Computed values

At the r²SCAN level, Pd₄Sb₃Sr₂ (Cmce, orthorhombic) shows a width of hyperbolic range of 0.00 eV and a mean interband ε2 from 800 to 2500 nm of 35. According to r²SCAN with HSE06 band edges, a N(O) center in BaO₂Zn (P3₁21, trigonal) (at the chemical potential limit most favorable to the defect) has a formation energy with Fermi level at valence band top (charge +3) of 0.00 eV, a formation energy with Fermi level at valence band top (charge 0) of 2.54 eV and a formation energy with Fermi level at valence band top (charge -1) of 4.75 eV. According to HSE, a Vac(Er) center in CdCsErTe₃ (Cmcm, orthorhombic) (remark: 4f levels left out) has a transition level above valence band (-1/-3) of 1.02 eV and a transition level below conduction band (-1/-3) of 1.17 eV. According to r²SCAN, Li₂O₄W-I has an electronic permittivity of 2.70, an ionic permittivity of 2.26, a refractive index of 1.64, a birefringence of 0.002, a reflectance below the gap of 0.059 and an electronic polarisability of 8.15 Å³ per formula unit. Experimentally, it has a refractive index of 1.658 (powder, at 589 nm, in the basal plane, grain immersion). According to PBEsol+DMFT, C₂CuK₂O₆ (Fdd2, orthorhombic) (under 3 GPa) has a largest lasting moment of a d shell in the paramagnet of 0.830 μB and a largest instantaneous moment of a d shell of 0.925 μB. At the r²SCAN level, Ag₂Se₆UV₂ (C2/m, monoclinic) shows a nearest neighbours (V–Se) of 2.54 Å, a nearest neighbours (Ag–Se) of 2.59 Å and a nearest neighbours (U–Se) of 2.78 Å. According to r²SCAN+rVV10, Ag2CdGeTeSe3 (Cm) has an energy above hull of 40 meV/atom, a cohesive energy of 3.08 eV/atom, a density of 5.84 g/cm³ and a formation energy with spin-orbit coupling of -0.285 eV/atom. According to r²SCAN, Ti4NiPd (P4/mmm) has a resistivity times mean free path along worst axis of 18.7 ×10⁻¹⁶ Ω m².